Simulation summary

tetragonal K1 Mg1 Sb1 (space group P4/nmm) was studied in PBE, where its mean atomic volume equals 33 Å^3/atom. Experimentally, K1 Mg1 Sb1 (P4/nmm) has a volume of 31.65 Å³/atom (diffraction).